First-principles data

Crystal & Space group & Case & Functional & Remark & Result & measured \\
\hline
fcc iron & - & Sb_Fe, substituted fraction x = 1/27 & r2SCAN & - & energy of substitution 0.59 eV & - \\
ordered Mg0.5Zn0.5Te & #31 & evaluated at temperature T = 300 K & r2SCAN+rVV10 & - & lattice contribution to the thermal conductivity 9.3 W/m·K; isotope-pure lattice thermal conductivity (LTC) 9.6 W/m·K; κ_lat (grain size 100 nm) 4.1 W/m·K; thermal diffusivity due to phonons 7.3 mm²/s; isochoric heat capacity Cv 1.28 MJ/(m³ K); anharmonic phonon line width in % of frequency (heat-capacity-weighted average) 1.0 & - \\
Mg2IrCuN2 & #47 & - & MACE-MPA-0 (machine-learned potential) & - & volume per atom 13.1 Å3/atom & - \\
Sc2In2GaN5 & R-3m & - & r2SCAN & - & lowest optical-branch frequency at the BZ center (negative for an imaginary mode) 77.32 cm⁻¹ & - \\
ZrTiSe & P4/nmm & - & r2SCAN & - & shear modulus 43.1 GPa; modulus of elasticity 111 GPa; Poisson ratio (ν) 0.28; mass density 6.06 g/cm3; bulk modulus −V(∂P/∂V) 77.8 GPa; A^U 1.7 & - \\
Rb2LiScH6 & #225 & - & MACE-MPA-0 (machine-learned potential) & - & incompressibility 26 GPa & - \\
ScFeNiSi2 & #119 & - & r2SCAN & - & unscreened intraband plasma energy 3.02 eV; lowest plasmon energy ħω_pl 18.49 eV; LSPR quality factor −ε′/ε″ (λ = 633 nm) 0.04; absorptance averaged over the solar spectrum in the opaque limit 45 %; visible light transmittance of a 10 nm film 34 %; average interband contribution to Im(ε) in the 800–2500 nm range 39 & - \\
ordered In0.5Al0.5Se & #140 & - & r2SCAN+rVV10 & - & density of states at the Fermi level 0.053 per eV per atom & - \\
Cmc21 Ag2GeS3(110) on P42/mnm SnO2(110), fit 2 & - & - & r2SCAN+rVV10 & - & work per unit area to separate the interface into two free surfaces 1.07 J/m^2; shortest interfacial contact distance 1.87 Å; interface dipole (ID) -0.198 eV & - \\
Fe2RuGe & F-43m & - & r2SCAN & - & optical absorption per unit volume of a small spherical particle in water between 400 and 700 nm 13 μm²/μm³; optical absorption per unit volume of a small spherical particle in water between 700 and 1350 nm 4.4 μm²/μm³ & - \\
RbPmTe4 & #125 & - & HSE06 & 4f levels left out & theoretical smallest direct gap 1.56 eV; theoretical band gap with SOC 0.71 eV; theoretical lowest direct bandgap including spin-orbit interaction 1.50 eV & - \\
phospham & #19 & n-type conduction & r2SCAN + spin-orbit coupling & - & maximum power factor per unit relaxation time (PF/τ) at room temperature 11 ×10¹⁰ W/(m K² s); maximum power factor per unit relaxation time (PF/τ) at 600 K 29 ×10¹⁰ W/(m K² s); maximum power factor per unit relaxation time (PF/τ) at 900 K 48 ×10¹⁰ W/(m K² s) & - \\
Hf2MnCu & #225 & - & r2SCAN & - & unscreened intraband plasma energy 4.36 eV; lowest plasmon energy ħω_pl 15.94 eV; LSPR quality factor −ε′/ε″ (λ = 633 nm) 0.09; absorptance averaged over the solar spectrum in the opaque limit 43 %; visible light transmittance of a 10 nm film 25 %; average interband contribution to Im(ε) in the 800–2500 nm range 34 & - \\
LuGaSn2 & P4/nmm & - & PBEsol & without LO-TO splitting & maximum zone-center phonon frequency (no LO-TO splitting) 161 cm⁻¹ & - \\
Sr6PdP & #12 & - & r2SCAN+rVV10 & - & mass density 3.15 g/cm3 & - \\
BaRhSn & #198 & - & r2SCAN & - & shear modulus 8.5 GPa; modulus of elasticity 24.2 GPa; Poisson ratio (ν) 0.42; mass density 6.63 g/cm3; bulk modulus −V(∂P/∂V) 50.0 GPa; A^U 0.00 & - \\
Li2AuBi & #63 & - & PBEsol & - & electronic DOS in a window of about ±0.2 eV centered on the Fermi energy 0.142 states/eV per atom & - \\
ordered InAs0.5P0.5 & #115 & - & r2SCAN+rVV10 & - & incompressibility 65 GPa & - \\
Fm-3m Co2MnSi(110) on Im-3m W(110) & - & - & r2SCAN+rVV10 & - & work per unit area to separate the interface into two free surfaces 5.31 J/m^2; shortest interfacial contact distance 2.51 Å; junction contact potential -0.216 eV & - \\
ScMgAgSn & #47 & - & r2SCAN & - & mean Bader basin volume V_Bader of Sc 12.6 Å3; mean Bader basin volume V_Bader of Mg 7.1 Å3; mean Bader basin volume V_Bader of Ag 29.0 Å3; mean Bader basin volume V_Bader of Sn 33.8 Å3 & - \\
RbNa5Be8O11 & #2 & - & r2SCAN & - & Rb 4p orbital occupancy per atom 5.9; centroid of the occupied Rb 4p PDOS (E_VBM = 0) -9.25 eV; O 2p orbital occupancy per atom 5.1; centroid of the occupied O 2p PDOS (E_VBM = 0) -1.91 eV & - \\
V3Au2 & #139 & - & r2SCAN & - & formation enthalpy -0.10 eV atom⁻¹ & - \\
MnAuS2 & #166 & - & r2SCAN & - & mass density 6.53 g/cm3 & - \\
BaP3 & C2/m & - & r2SCAN & - & b-axis hole effective mass 0.19 m0; effective mass of holes at 2° to the a-axis 0.31 m0; hole effective mass at 2° from the normal to the ab plane 3.4 m0 & - \\
Ca2AgAuBi2 & #6 & - & r2SCAN+rVV10 & - & Ag 4d orbital occupancy per atom 9.9; mean energy of the filled silver 4d states measured from the Fermi level -5.73 eV; Au 5d orbital occupancy per atom 9.8; mean energy of the filled gold 5d states measured from the Fermi level -5.27 eV; Bi 6s orbital occupancy per atom 1.8; mean energy of the filled bismuth 6s states measured from the Fermi level -11.54 eV & - \\
CsCuO & Cmcm & - & r2SCAN+U & - & volume per atom 25.9 Å3/atom & volume 25.60 Å³/atom (diffraction) \\
Fe8Co2Ge & C2/m & - & Meep, on r2SCAN & - & image contrast of the mask's dense lines 95.1 %; mask-induced best-focus difference between two pitches 8.3 nm & - \\
amorphous Al70Zr24Si6 oxide & - & - & r2SCAN+rVV10 & a learned potential made the glass; this method failed its lab check; its conductivities tend to be low & AF thermal conductivity at 600 K 1.45 W/m·K & - \\
La2Au2Zn3 & #12 & - & r2SCAN & - & average Bader charge of La 1.48 e; average Bader charge of Au -1.25 e; average Bader charge of Zn -0.16 e & - \\
BiInSe3 & #62 & (1 0 0) facet, 9.8 Å thick film & HSE06 & - & surface energy 0.22 J/m^2 & - \\
CsMn2SnCl8 & #147 & - & HSE06 & - & magnitude of the largest Mn magnetic moment within atomic spheres 4.25 μB; magnitude of the largest Sn magnetic moment within atomic spheres 0.24 μB & - \\
ordered Si0.5Sn0.5 & #58 & (0 0 1) facet, 10.6 Å film with H-terminated surfaces & HSE06 & - & surface ionization energy 4.98 eV & - \\